DFT results

Sc₂Ni₄Pd₂B (space group P4/mmm) was studied in r2SCAN, where its E above hull equals 29 meV per atom, its cohesive energy (E_coh) equals 5.15 eV per atom, its DOS at the Fermi level equals 0.54 per eV per atom, its Sommerfeld constant without mass enhancement equals 11.43 mJ/(mol K²) and its ρ_calc equals 7.87 g/cc.
BaNi₃P₇ (space group Imm2) (element: Ba) was studied in r2SCAN, harmonic, where its high-to-low edge ratio of the lowest-lying vibrational band gap at the r2SCAN level (1 if no gap opens) equals 1.04, its r2SCAN zero-point vibrational energy equals 41.6 meV per atom, its DFT (r2SCAN) vibrational entropy at T = 298 K equals 333 J/(mol K), its average vibrational frequency of Ba (r2SCAN) equals 46 cm^-1, its mean force constant of Ba (r2SCAN) equals 20 N/m and its square root of the one-axis MSD of barium atoms at 0 K calculated with the r²SCAN functional equals 0.0552 Å.
Within r2SCAN+rVV10, AuPS₄ (space group P1̄) is found to have a Cv (T = 50 K) of 40.8 J/(mol K), a Cv (T = 100 K) of 71.4 J/(mol K), a Cv (T = 200 K) of 109.2 J/(mol K), a Cv (T = 298 K) of 127.2 J/(mol K), a Cv (T = 600 K) of 142.8 J/(mol K) and a Cv (T = 1000 K) of 147.0 J/(mol K).
BaY₄Te₆ (space group Cmcm) was studied in r2SCAN+rVV10, where its E above hull equals 27 meV per atom, its cohesive energy (E_coh) equals 4.88 eV per atom, its DOS at the Fermi level equals 0.36 per eV per atom, its Sommerfeld constant without mass enhancement equals 9.3 mJ/(mol K²), its ρ_calc equals 5.82 g/cc and its formation energy with SOC equals -1.722 eV per atom.
ScNi4Sn (space group F-43m) was studied in r2SCAN, where its E above hull equals 0.0 meV per atom, its cohesive energy (E_coh) equals 4.70 eV per atom, its DOS at the Fermi level equals 0.72 per eV per atom, its Sommerfeld constant without mass enhancement equals 10.20 mJ/(mol K²), its ρ_calc equals 8.28 g/cc and its formation energy with SOC equals -0.378 eV per atom.
NiCu₂(0001) surface (space group P3̄m1) (slab thickness = 12.2 Å) was studied in PBEsol+DMFT, where its γ equals 7.743 mJ/(mol K²).
Al₂VO₅ (space group Cmcm) was studied in r2SCAN+U, where its vibrational contribution to the entropy at 50 K equals 4.0 J/(mol K), its vibrational contribution to the entropy at 100 K equals 18.4 J/(mol K), its vibrational contribution to the entropy at 200 K equals 63.2 J/(mol K), its vibrational contribution to the entropy at 298 K equals 109.6 J/(mol K), its vibrational contribution to the entropy at 600 K equals 221.6 J/(mol K) and its vibrational contribution to the entropy at 1000 K equals 316.0 J/(mol K).
Within r2SCAN, Hf₃Cu₄Ga₂ (space group C2/m) is found to have an E above hull of 54 meV per atom, a cohesive energy (E_coh) of 4.80 eV per atom, a DOS at the Fermi level of 0.52 per eV per atom, a Sommerfeld constant without mass enhancement of 11.07 mJ/(mol K²), a ρ_calc of 10.91 g/cc and a formation energy with SOC of -0.316 eV per atom.
orthorhombic ZnGeN2 (space group Pna21) was studied in harmonic phonons in HSE06 (as a correction to r2SCAN's), where its vibrational entropy at 298 K (HSE06) equals 66.4 J/(mol K), its lattice heat capacity at 298 K from HSE06 harmonic phonons equals 70.0 J/(mol K), its HSE06 ratio of the top to the bottom of the first phonon gap (1 if gapless) equals 1.33, its highest Γ-point phonon frequency without LO-TO splitting (HSE06) equals 806 cm^-1, its HSE06 most negative phonon frequency (0 if no imaginary modes) equals 0 cm^-1 and its lowest HSE06 optical phonon frequency at Γ (negative if imaginary) equals 134 cm^-1. When ZnGeN2 (Pna21) is measured, the highest zone-centre phonon is 785.9 cm⁻¹ (single crystal, polarized micro-Raman).
SrFe₂OS₂ (space group Pmmn) was studied in r2SCAN, where its Cv (T = 50 K) equals 33.0 J/(mol K), its Cv (T = 100 K) equals 76.2 J/(mol K), its Cv (T = 200 K) equals 117.6 J/(mol K), its Cv (T = 298 K) equals 132.6 J/(mol K), its Cv (T = 600 K) equals 144.6 J/(mol K) and its Cv (T = 1000 K) equals 147.6 J/(mol K).
ZrAu (space group P4/mmm) was studied in r2SCAN, where its E above hull equals 76 meV per atom, its cohesive energy (E_coh) equals 5.08 eV per atom, its DOS at the Fermi level equals 0.85 per eV per atom, its Sommerfeld constant without mass enhancement equals 4.02 mJ/(mol K²), its ρ_calc equals 12.17 g/cc and its formation energy with SOC equals -0.561 eV per atom.
Within r2SCAN, PbSi₅C₆ (space group C222) is found to have a lowest Γ-point phonon frequency excluding acoustic modes (imaginary reported as negative) of 164.1 cm^-1, a direction-averaged CLTE at 300 K of 2.863 10⁻⁶/K, a Grüneisen parameter at 300 K of 0.815, an isobaric heat capacity at 300 K of 175.7 J/(mol K) and an entropy at 298.15 K of 129.2 J/(mol K).